{"compound": "CaCl2-type PtO₂", "system": "-3% uniaxial strain along [001]", "method": "PET-OMAD-S+D3(BJ) (machine-learned potential)", "frequency of the lowest Γ-point optical mode (negative values denote imaginary frequencies) [1/cm]": 180.3}
{"compound": "PdSeO₃", "space_group": "P2₁/m, No. 11", "system": "conduction-band electrons", "method": "r²SCAN with spin–orbit coupling", "remark": "The undoped crystal's own electrons and holes change the coefficient by 10 μV/K or more up to 10¹⁸ per cm³ at 900 K, and the second set's often at heavier doping and lower temperature too. Those values hang on the gap, and on giving electrons and holes the same relaxation time. r2SCAN usually makes a gap too narrow. HSE06 gives these bands a gap of 2.80 eV", "maximum PF/τ at 300 K [×10¹⁰ W/(m K² s)]": 14, "maximum PF/τ at 600 K [×10¹⁰ W/(m K² s)]": 32, "maximum PF/τ at 900 K [×10¹⁰ W/(m K² s)]": 42}
{"compound": "Cs₂TlTcCl₆", "space_group": "Fm3̄m, No. 225", "method": "r²SCAN+rVV10", "volume [Å3/atom]": 30.9}
{"compound": "YbSiO₂(OH)₂", "space_group": "P2₁/c, No. 14", "method": "r²SCAN+rVV10", "volume [Å3/atom]": 10.7}
{"compound": "Mg3Zr13", "space_group": "Amm2", "method": "r²SCAN", "remark": "metallic, and in good metals electrons carry most of the heat", "Pugh's ductility index (B/G)": 2.28, "longitudinal sound velocity [km/s]": 4.75, "shear-wave speed cs [km/s]": 2.50, "Debye-averaged speed of sound [km/s]": 2.80, "θ_Debye [K]": 292, "glass limit of κ_lat [W m-1 K-1]": 0.67}
{"compound": "V₄FeGe₃", "space_group": "I4/mcm, No. 140", "method": "r²SCAN", "V 3d partial density of states at the Fermi level per eV per V atom": 0.54, "Fe 3d partial density of states at the Fermi level per eV per Fe atom": 0.54, "Ge 4s partial density of states at the Fermi level per eV per Ge atom": 0.003, "Ge 4p partial density of states at the Fermi level per eV per Ge atom": 0.049}
{"compound": "La2ScInO6", "space_group": "P21/c", "system": "at 6 GPa", "method": "r²SCAN", "volume [Å3/atom]": 13.2}
{"compound": "CuPtRhS₄", "space_group": "Imma, No. 74", "system": "conduction-band electrons", "method": "r²SCAN with spin–orbit coupling", "remark": "The undoped crystal's own electrons and holes change the coefficient by 10 μV/K or more up to 10¹⁸ per cm³ at 600 K and up to 10¹⁹ at 900 K, and the second set's often at heavier doping and lower temperature too. Those values hang on the gap, and on giving electrons and holes the same relaxation time. r2SCAN usually makes a gap too narrow. HSE06 gives these bands a gap of 1.32 eV", "thermoelectric power at 300 K and a carrier density of 1e+18 cm⁻³ [uV/K]": -535, "thermoelectric power at 300 K and a carrier density of 1e+19 cm⁻³ [uV/K]": -338, "thermoelectric power at 300 K and a carrier density of 1e+20 cm⁻³ [uV/K]": -159, "thermoelectric power at 300 K and a carrier density of 1e+21 cm⁻³ [uV/K]": -56}
{"compound": "Na₂PbTcF₈", "space_group": "P2/m, No. 10", "method": "r²SCAN", "electron density-of-states effective mass [m_e]": 28, "effective density of states for electrons at T = 300 K [per cm³]": 3.8e+21, "energy of the next same-spin conduction band above the lowest conduction band [eV]": 0.13, "hole effective mass [m_e]": 6.0, "density-of-states mass md* for holes [m_e]": 8.7, "effective valence band density of states (300 K) [per cm³]": 6.4e+20}
{"compound": "C₁₈H₁₄N₄O₂S", "space_group": "P1̄, No. 2", "method": "r²SCAN+rVV10", "electron effective mass at 2° from the b axis [m_e]": 4.2}
{"compound": "NaFe3O5", "space_group": "Pnnm", "method": "r²SCAN+U", "modulus of elasticity in shear [GPa]": 63.6, "E [GPa]": 164, "Poisson's ratio (μ)": 0.29, "calculated density [g/cm³]": 4.61, "B [GPa]": 129, "elastic anisotropy (universal index)": 0.45}
{"compound": "La3Cu3Bi4", "space_group": "I-43d", "system": "Bi vacancy, in the growth that favours it most", "method": "r²SCAN+rVV10 with HSE06 band edges", "E_form (EF at midgap) [eV]": 2.30}
{"compound": "Rb₂AgF₅", "space_group": "P4/mmm, No. 123", "method": "r²SCAN shifted to the HSE06 gap", "computed blueshift of the absorption onset from the bandgap [eV]": 0.57, "direct absorption onset at α = 10 μm⁻¹ [eV]": 2.76, "coefficient of direct absorption for 589 nm light [per μm]": 0.00, "η_max of an ideal 0.5 μm thick solar cell (direct transitions only) [%]": 6.3}
{"compound": "LuBiC3N6", "space_group": "R3", "method": "HSE06+BSE", "remark": "doubtful", "binding energy of the lowest Q = 0 exciton [eV]": 0.776, "lowest optically allowed excitonic transition energy [eV]": 3.232, "strong optical absorption onset E_onset at 10 μm⁻¹ [eV]": 3.117, "reflectance R at λ = 589 nm [%]": 17.47, "n at 589 nm": 2.436}
{"compound": "FeVSe₄", "space_group": "Cm, No. 8", "method": "r²SCAN+rVV10", "stiffness coefficient c46 [GPa]": -17.1}
{"compound": "RbTmSnBr₆", "space_group": "P312, No. 149", "method": "r²SCAN+rVV10", "mean Bader basin volume V_Bader of Rb [Å³]": 29.6, "mean Bader basin volume V_Bader of Tm [Å³]": 14.7, "mean Bader basin volume V_Bader of Sn [Å³]": 23.5, "mean Bader basin volume V_Bader of Br [Å³]": 42.8}
{"compound": "Ta₆O₁₃(TeO₃)₂", "space_group": "P6₃/m, No. 176", "system": "Taᵢ defect", "method": "HSE", "remark": "further charges may be stable", "(0/1-) level relative to the valence band maximum [eV]": 3.24, "(0/1-) level's depth below the conduction band minimum [eV]": 1.09}
{"compound": "Y3Pd12Ag", "space_group": "P4/mmm", "method": "r²SCAN", "wavelength of the dip in R(λ) [nm]": 660, "reflectance at the dip minimum [%]": 43}
{"compound": "NaCaPuCl6", "space_group": "P-31c", "method": "r²SCAN+rVV10", "energy separation to the next valence band of the same spin [eV]": 0.00, "energy spacing ΔE between the α- and β-spin valence-band tops [eV]": 2.35}
{"compound": "Cs-I", "method": "r²SCAN0", "remark": "from a calculation that gave no moduli", "C11 [GPa]": 1.7, "C12 [GPa]": 2.1, "C13 [GPa]": 2.1, "C33 [GPa]": 1.7, "C44 [GPa]": 1.4, "C66 [GPa]": 1.4, "observed": "C11 2.47 GPa (bcc), C12 2.06 GPa (cubic, single crystal, 78 K), C44 1.48 GPa (bcc, single crystal, 78 K)"}
{"compound": "LaNiRuGe₂", "space_group": "I4̄m2, No. 119", "method": "r²SCAN", "stiffness coefficient c11 [GPa]": 208, "stiffness coefficient c12 [GPa]": 85.0, "stiffness coefficient c13 [GPa]": 88.7, "stiffness coefficient c33 [GPa]": 139, "stiffness coefficient c44 [GPa]": 80.8, "stiffness coefficient c66 [GPa]": 88.8}
{"compound": "La2NiPtN", "space_group": "P4/mmm", "method": "r²SCAN", "magnetization [T]": 0.057, "spin polarization ratio at the Fermi level [%]": -11}
{"compound": "Nb2PdAl", "space_group": "P4/mmm", "method": "r²SCAN", "absorptive part of the interband relative permittivity at 3 eV": 13, "absorptive part of the interband relative permittivity at 5 eV": 8.3}
{"compound": "Ga₃BNAs₃", "space_group": "Cm, No. 8", "method": "MACE-MPA-0 (machine-learned potential)", "frequency of the lowest Γ-point optical mode (negative values denote imaginary frequencies) [1/cm]": 54.08}
{"compound": "Ru₂PO₅", "space_group": "I4₁/amd, No. 141", "method": "CHGNet 0.3.0 (machine-learned potential)", "remark": "without LO-TO splitting", "top zone-centre optical mode [1/cm]": 895}
{"compound": "In5GaP4Sb2", "space_group": "Pmm2", "system": "+1.6% biaxial strain in the (010) plane", "method": "GGA-PBEsol", "volume [Å3/atom]": 27.8}
{"compound": "Heusler Co₂FeSi", "method": "LDA", "magnetization M [μ_B/atom]": 1.21, "observed": "saturation moment per atom 1.468 μB"}
{"compound": "sulvanite Cu3NbS4", "space_group": "P-43m", "system": "Cu vacancy, in the growth that favours it most", "method": "r²SCAN with HSE06 band edges", "E_f(q = 0, EF = E_VBM) [eV]": 1.18, "E_f(q = -1, EF = E_VBM) [eV]": 1.36}
{"compound": "cubic NO₂", "method": "HSE06+D3(BJ)", "computed minimum direct band gap [eV]": 4.597}
{"compound": "IrSn2", "space_group": "Fm-3m", "method": "HSE", "ΔHf [eV per atom]": -0.39}
{"compound": "MgAg2ZnGa", "space_group": "P3m1", "method": "r²SCAN", "density of states at the Fermi level [per eV per atom]": 0.25}
{"compound": "VNiB", "space_group": "Pnma, No. 62", "method": "GGA-PBEsol", "volume [Å3/atom]": 9.3}